Simulation summary

We ran B3LYP on alpha-Li2O and found that its shear modulus (isotropic average) is 74.5 GPa, its aggregate Young's modulus is 174 GPa, its orientation-averaged Poisson's ratio is 0.166, its elastic stiffness coefficient c11 is 219 GPa, its elastic stiffness coefficient c12 is 20.6 GPa and its elastic stiffness coefficient c13 is 20.6 GPa. As measured, it has a Young's modulus of 140 GPa (ceramic), a C11 of 202 GPa (300 K, inelastic neutron scattering) and a C12 of 21.5 GPa (300 K, inelastic neutron scattering).